## TlInP₂Se₆ (space group P1̄)
r2SCAN+rVV10 results
incompressibility: 22 GPa

## intermetallic Sc₂AgAu₄Al (space group R3̄m)
DFT (r2SCAN) results
principal EFG component V_zz at the Al site: -0.58 ×10²¹ V/m²
Al-site field-gradient asymmetry parameter: 0.00
size of the Al NMR quadrupolar coupling C_Q: 2.07 MHz
highest-frequency Al NQR line: 0.620 MHz

## cesium rubidium sodium chloride (Cs₂Rb₃NaCl₆) (space group C2/m)
hybrid DFT (HSE06) results
calculated E_gap: 6.13 eV

## Ba₂InAsS₅ (space group Cmc2₁)
HSE06 with spin–orbit coupling results
relaxation-time-normalized electrical conductivity of the undoped crystal parallel to the a axis at 900 K: 0.00015 ×10¹⁸ per Ω m s
intrinsic σ/τ along b at 900 K: 4.1e-06 ×10¹⁸ per Ω m s
σ_c/τ (undoped, 900 K): 3.5e-05 ×10¹⁸ per Ω m s

## K₂Fe(SO₄)₂·2H₂O (space group P1̄)
r2SCAN+U shifted to the HSE06 gap results
n at 589 nm along the indicatrix axis 20° from the crystallographic c axis: 1.57
refractive index at 589 nm in a direction 60° from the b axis: 1.59
refractive index at 589 nm for light polarized at 25° to a: 1.60

## Sr₂ZnSeO₆ (space group Fm3̄m)
sX-LDA results
calculated E_gap: 2.90 eV

## K₃Al₄(PO₄)₂F₉ (space group P2₁/m)
DFT (r2SCAN) results
K 3p electron count per atom (filled states): 6.0
VBM-referenced center of mass of the occupied K 3p partial DOS: -11.08 eV
Al 3p electron count per atom (filled states): 0.6
VBM-referenced center of mass of the occupied Al 3p partial DOS: -5.29 eV
P 3p electron count per atom (filled states): 1.1
VBM-referenced center of mass of the occupied P 3p partial DOS: -5.00 eV

## Ba₄SeS₃ (space group P2/m)
r2SCAN+rVV10 shifted to the HSE06 gap results
refractive index at 589 nm for light polarized along b: 2.23
refractive index for 589 nm light polarised parallel to the a-axis: 2.23
index of refraction along c at a wavelength of 589 nm: 2.36

## Cs2SrMgBr6 (space group Fm-3m)
DFT (r2SCAN) results
calculated E_gap: 4.87 eV

## intermetallic NiPtZn₃Sn₂ (space group P6₃/mmc)
DFT (r2SCAN) results
plasma energy ħω_p: 5.50 eV
rms band velocity at the Fermi level: 8.71 ×10⁵ m/s
λ × ρ_0: 14.5 ×10⁻¹⁶ Ω m²
minimum plasma frequency: 4.44 eV
max. plasma freq.: 5.96 eV
resistivity × MFP along the best axis: 12.4 ×10⁻¹⁶ Ω m²

## R3m GeTe(11-20) on P-3m1 BaMg2As2(10-11)
r2SCAN+rVV10 results
work per unit area to separate the interface into two free surfaces: 0.58 J/m²
shortest interatomic distance across the interface: 2.66 Å
interface dipole potential: 1.25 eV

## LiSr₃Be₃(BO₃)₃F₄ (space group R3m)
DFT (r2SCAN) results
remark: signs depend on the cell's orientation
piezoelectric coefficient d15: 1.0 pC/N
piezoelectric coefficient d22: 7.6 pC/N
piezoelectric coefficient d31: 0.5 pC/N
piezoelectric coefficient d33: -3.2 pC/N

## magnesium mercury sulfide (Mg₂HgS₃) (space group Fdd2), temperature: 300 K
DFT (r2SCAN) results
cubic force at classical thermal amplitudes (% of harmonic): 24
percentage share of four-phonon interactions in the scattering of heat-conducting phonons: 22

## Mg2NbN3 (space group Cmc21)
DFT (r2SCAN) results
closest Nb–N contact distance: 1.90 Å
closest Mg–N contact distance: 2.08 Å

## Sr2Pt4InBi3 (space group P-4m2)
r2SCAN+rVV10 results
size of the In NMR quadrupolar coupling C_Q: 74.1 MHz
highest-frequency In NQR line: 12.4 MHz

## TlPrMo2O8 (space group P4/nnc)
DFT (r2SCAN) results
second-order elastic constant C11: 76.0 GPa
second-order elastic constant C12: 25.8 GPa
second-order elastic constant C13: 42.8 GPa
second-order elastic constant C33: 99.2 GPa
second-order elastic constant C44: 36.3 GPa
second-order elastic constant C66: 23.1 GPa

## Rb3Pm(BO3)2 (space group P-3m1)
DFT (r2SCAN) results
energy offset between the first and second valence bands: 0.17 eV

## Ba2Sr5Bi3P2 (space group I4/mmm)
r2SCAN+rVV10 results
principal EFG component V_zz at the Ba site: -15.5 ×10²¹ V/m²
Ba-site field-gradient asymmetry parameter: 0.00
size of the Ba NMR quadrupolar coupling C_Q: 88.5 MHz
highest-frequency Ba NQR line: 44.3 MHz
principal EFG component V_zz at the P site: 1.18 ×10²¹ V/m²
P-site field-gradient asymmetry parameter: 0.00

## C₁₆H₁₂N₂ClF (space group P1̄)
HSE06+D3 results
atomic volume: 10.3 Å^3/atom

## scandium aluminum fluoride (ScAlF₆) (space group Fm3̄m), keeping the YAlF₆ lattice
r2SCAN+D3(BJ) results
lowest optical phonon frequency at Γ (imaginary shown as negative): 114.5 cm^-1
relative permittivity ε_r (electronic contribution, averaged over directions): 1.980
isotropically averaged refractive index n(λ → ∞): 1.407
linear birefringence (e-ray index minus o-ray index): 0.000

## sodium cobalt oxide (Na₄CoO₃) (space group Cc)
r2SCAN+rVV10 results
theoretical density: 2.90 g/cm3
energy relative to the most stable decomposition products: 7 meV per atom
cohesive energy per atom: 3.66 eV atom⁻¹

## strontium platinum arsenide (SrPtAs) (space group P6₃/mmc)
PBEsol with spin–orbit coupling results
electron-phonon interaction constant λ_el-ph: 0.73
relative contribution of the three lowest phonon branches to λ: 22 %
superconducting T_c: 3.2 K
superconducting critical temperature T_c (anisotropic calculation): 3.4 K
McMillan superconducting critical temperature: 3.4 K
critical temperature T_c estimated with the Allen–Dynes equation: 3.5 K
expt.: superconducting temperature 2.4 K (by magnetisation, on a polycrystal)

## zirconium zinc carbide (Zr₈ZnC₄) (space group I4/m)
DFT (r2SCAN) results
second-order elastic constant C16: 28.7 GPa

## RhAsP (110) surface (space group P2₁/c), 8.0 Å thick
DFT (LDA) results
remark: doubtful: it includes the strain energy of another functional's geometry
E_surf: 1.89 J/m²